DFT results

CsCl-type CsI in Pm-3m, No. 221, 0.5 GPa; GGA-PBEsol; average linear thermal expansion coefficient at room temperature 41.05 10⁻⁶/K; Gruneisen gamma at room temperature 2.036; Cp (300 K) 53.32 J/(mol K); S_298.15 119.28 J/(mol K); vs experimental value: CsI (Pm-3m) at ambient pressure: Grüneisen parameter 1.94, heat capacity 52.18 J/(mol K) (293 K); CsI (cubic, Pm-3m) at ambient pressure: linear thermal expansion coefficient 50 10⁻⁶/K (single crystal), standard entropy 122.2 J/(mol K) (298 K)
YSi in P2_1/m, No. 11; GGA-PBEsol; average linear thermal expansion coefficient at room temperature 8.695 10⁻⁶/K; Gruneisen gamma at room temperature 1.375; Cp (300 K) 46.66 J/(mol K); S_298.15 55.82 J/(mol K)
delafossite AlAgO2 in R-3m, No. 166; r2SCAN meta-GGA; average linear thermal expansion coefficient at room temperature 6.730 10⁻⁶/K; Gruneisen gamma at room temperature 1.274; Cp (300 K) 73.32 J/(mol K); S_298.15 69.84 J/(mol K)
CdK4P2 in R-3m, No. 166; PET-OMAD-S (machine-learned potential); average linear thermal expansion coefficient at room temperature 31.32 10⁻⁶/K; α_⊥c(300 K) 33.32 10⁻⁶/K; c-axis coefficient of thermal expansion (CTE) at room temperature 27.33 10⁻⁶/K; Gruneisen gamma at room temperature 1.351; Cp (300 K) 174.65 J/(mol K); S_298.15 302.68 J/(mol K)
c-BP; r2SCAN meta-GGA; average linear thermal expansion coefficient at room temperature 2.975 10⁻⁶/K; Gruneisen gamma at room temperature 0.737; Cp (300 K) 28.98 J/(mol K); S_298.15 18.942 J/(mol K); vs experimental value: linear thermal expansion coefficient 3.65 10⁻⁶/K (zincblende), heat capacity 29.6 J/(mol K) (300 K), standard entropy 6.4 cal/(mol K) (cubic, 298 K)
Ti2NiPtGe2 in P-4m2; GGA-PBEsol; average linear thermal expansion coefficient at room temperature 7.543 10⁻⁶/K; Gruneisen gamma at room temperature 1.548; Cp (300 K) 138.54 J/(mol K); S_298.15 168.72 J/(mol K)
oP10-CrB4; r2SCAN meta-GGA; average linear thermal expansion coefficient at room temperature 4.898 10⁻⁶/K; Gruneisen gamma at room temperature 1.316; Cp (300 K) 69.10 J/(mol K); S_298.15 38.655 J/(mol K)
Sc3YS4 in Pm-3m, No. 221; GGA-PBEsol; average linear thermal expansion coefficient at room temperature 12.59 10⁻⁶/K; Gruneisen gamma at room temperature 1.926; Cp (300 K) 187.04 J/(mol K); S_298.15 221.84 J/(mol K)
GaYSi2O7 in C2, No. 5; PET-OMAD-S (machine-learned potential); average linear thermal expansion coefficient at room temperature 3.020 10⁻⁶/K; Gruneisen gamma at room temperature 0.514; Cp (300 K) 188.1 J/(mol K); S_298.15 179.3 J/(mol K)
Sc2PS in P4/mmm; GGA-PBEsol; average linear thermal expansion coefficient at room temperature 10.45 10⁻⁶/K; Gruneisen gamma at room temperature 1.608; Cp (300 K) 90.52 J/(mol K); S_298.15 94.88 J/(mol K)
Pt3PdS4 in Fmmm, No. 69; PET-OMAD-S (machine-learned potential); average linear thermal expansion coefficient at room temperature 8.131 10⁻⁶/K; Gruneisen gamma at room temperature 1.412; Cp (300 K) 176.64 J/(mol K); S_298.15 236.72 J/(mol K)
Cr3V in Fm-3m, No. 225; GGA-PBEsol; average linear thermal expansion coefficient at room temperature 6.206 10⁻⁶/K; Gruneisen gamma at room temperature 1.530; Cp (300 K) 89.32 J/(mol K); S_298.15 86.84 J/(mol K)
GaMo6Ge in Pm-3, No. 200; GGA-PBEsol; average linear thermal expansion coefficient at room temperature 6.244 10⁻⁶/K; Gruneisen gamma at room temperature 1.818; Cp (300 K) 188.80 J/(mol K); S_298.15 225.92 J/(mol K)
ZnMgO2 in P-4m2, No. 115; GGA-PBEsol; average linear thermal expansion coefficient at room temperature 4.487 10⁻⁶/K; Gruneisen gamma at room temperature 0.664; Cp (300 K) 76.84 J/(mol K); S_298.15 74.92 J/(mol K)
chalcopyrite CuBSe2; PET-OMAD-S (machine-learned potential); average linear thermal expansion coefficient at room temperature 7.683 10⁻⁶/K; Gruneisen gamma at room temperature 1.036; Cp (300 K) 85.56 J/(mol K); S_298.15 108.32 J/(mol K)
rock salt SrO; GGA-PBEsol; average linear thermal expansion coefficient at room temperature 12.82 10⁻⁶/K; Gruneisen gamma at room temperature 1.640; Cp (300 K) 45.76 J/(mol K); S_298.15 54.84 J/(mol K); vs experimental value: linear thermal expansion coefficient 13.9 10⁻⁶/K (293 to 1473 K), Grüneisen parameter 1.74, heat capacity 10.8 cal/(mol K) (298 K), standard entropy 54.4 J/(mol K) (298 K)
Al3Ag2CuO6 in C2/m, No. 12; r2SCAN meta-GGA; average linear thermal expansion coefficient at room temperature 6.825 10⁻⁶/K; Gruneisen gamma at room temperature 1.277; Cp (300 K) 217.4 J/(mol K); S_298.15 204.5 J/(mol K)
MgGeAsP in I2_12_12_1, No. 24; r2SCAN meta-GGA; average linear thermal expansion coefficient at room temperature 4.540 10⁻⁶/K; Gruneisen gamma at room temperature 0.559; Cp (300 K) 89.56 J/(mol K); S_298.15 114.00 J/(mol K)
scheelite ZrGeO4; r2SCAN meta-GGA; average linear thermal expansion coefficient at room temperature 4.293 10⁻⁶/K; Gruneisen gamma at room temperature 1.029; Cp (300 K) 107.34 J/(mol K); S_298.15 93.24 J/(mol K)
zinc blende InP in F-43m, No. 216; GGA-PBEsol; average linear thermal expansion coefficient at room temperature 4.512 10⁻⁶/K; Gruneisen gamma at room temperature 0.610; Cp (300 K) 45.34 J/(mol K); S_298.15 64.54 J/(mol K); vs experimental value: linear thermal expansion coefficient 4.56 10⁻⁶/K, Grüneisen parameter 0.6 (high-temperature value, thermal expansion), heat capacity 47 J/(mol K) (300 K, calorimetry), standard entropy 59.8 J/(mol K) (298.15 K, evaluated compilation)
Ca2MgNBi in P4/mmm; r2SCAN meta-GGA; average linear thermal expansion coefficient at room temperature 13.33 10⁻⁶/K; Gruneisen gamma at room temperature 1.473; Cp (300 K) 114.50 J/(mol K); S_298.15 150.00 J/(mol K)
zinc-blende GaSb in F-43m, at 4 GPa; PET-OMAD-S (machine-learned potential); average linear thermal expansion coefficient at room temperature 2.200 10⁻⁶/K; Gruneisen gamma at room temperature 0.300; Cp (300 K) 47.26 J/(mol K); S_298.15 77.12 J/(mol K); vs experimental value: GaSb (F-43m) at ambient pressure: Grüneisen parameter 0.75 (high-temperature value, thermal expansion), heat capacity 11.6 cal/(mol K) (298 K, calorimetry), standard entropy 76.1 J/(mol K) (298 K); GaSb (zincblende, F-43m) at ambient pressure: linear thermal expansion coefficient 6.7 10⁻⁶/K
rock salt YP in Fm-3m, No. 225; r2SCAN meta-GGA; average linear thermal expansion coefficient at room temperature 8.788 10⁻⁶/K; Gruneisen gamma at room temperature 1.444; Cp (300 K) 46.08 J/(mol K); S_298.15 55.54 J/(mol K)
scheelite-type MoBaO4 in I4_1/a, No. 88; PET-OMAD-S (machine-learned potential); average linear thermal expansion coefficient at room temperature 14.05 10⁻⁶/K; Gruneisen gamma at room temperature 1.269; Cp (300 K) 119.16 J/(mol K); S_298.15 153.66 J/(mol K); vs experimental value: linear thermal expansion coefficient 8.53 10⁻⁶/K (powder, 298 to 1273 K, high-temperature X-ray diffraction), heat capacity 118.4 J/(mol K) (298.15 K, low-temperature calorimetry), standard entropy 35.4 cal/(mol K) (298 K)
ZrSiS in P4/nmm; GGA-PBEsol; average linear thermal expansion coefficient at room temperature 7.671 10⁻⁶/K; Gruneisen gamma at room temperature 1.469; Cp (300 K) 66.21 J/(mol K); S_298.15 68.46 J/(mol K)
CsCl-type TlMg; PET-OMAD-S (machine-learned potential); average linear thermal expansion coefficient at room temperature 28.59 10⁻⁶/K; Gruneisen gamma at room temperature 1.911; Cp (300 K) 51.04 J/(mol K); S_298.15 95.70 J/(mol K)
θ-CuAl2; PET-OMAD-S (machine-learned potential); average linear thermal expansion coefficient at room temperature 17.74 10⁻⁶/K; Gruneisen gamma at room temperature 2.040; Cp (300 K) 71.31 J/(mol K); S_298.15 87.21 J/(mol K); vs experimental value: linear thermal expansion coefficient 16.1 10⁻⁶/K, heat capacity 73.56 J/(mol K) (290 to 373 K, mean over 17-100 C)
GaAlS3 in Cc; PET-OMAD-S (machine-learned potential); average linear thermal expansion coefficient at room temperature 4.593 10⁻⁶/K; Gruneisen gamma at room temperature 0.261; Cp (300 K) 108.45 J/(mol K); S_298.15 133.35 J/(mol K)
CoGe2 in Fm-3m; PET-OMAD-S (machine-learned potential); average linear thermal expansion coefficient at room temperature 11.90 10⁻⁶/K; Gruneisen gamma at room temperature 1.643; Cp (300 K) 71.40 J/(mol K); S_298.15 93.75 J/(mol K)
fluorite-type CoSi2 in Fm-3m, No. 225; r2SCAN meta-GGA; average linear thermal expansion coefficient at room temperature 7.823 10⁻⁶/K; Gruneisen gamma at room temperature 1.673; Cp (300 K) 64.23 J/(mol K); S_298.15 59.43 J/(mol K); vs experimental value: linear thermal expansion coefficient 10.1 10⁻⁶/K (CaF2 type), heat capacity 65.47 J/(mol K) (298.15 K), standard entropy 15.3 cal/(mol K) (CaF2 type, 298 K)
antifluorite Mg2Ge in Fm-3m, No. 225; PET-OMAD-S (machine-learned potential); average linear thermal expansion coefficient at room temperature 20.49 10⁻⁶/K; Gruneisen gamma at room temperature 1.669; Cp (300 K) 71.79 J/(mol K); S_298.15 91.71 J/(mol K); vs experimental value: linear thermal expansion coefficient 15 10⁻⁶/K (300 K), Grüneisen parameter 1.46 (polycrystal, 295 K, macroscopic value from thermal expansion and calorimetry), heat capacity 16.62 cal/(mol K) (298 K), standard entropy 20.67 cal/(mol K) (298 K)
zinc blende BeTe; DFT-LDA; average linear thermal expansion coefficient at room temperature 6.960 10⁻⁶/K; Gruneisen gamma at room temperature 0.859; Cp (300 K) 40.84 J/(mol K); S_298.15 51.76 J/(mol K); vs experimental value: linear thermal expansion coefficient 7.66 10⁻⁶/K (300 K, handbook value)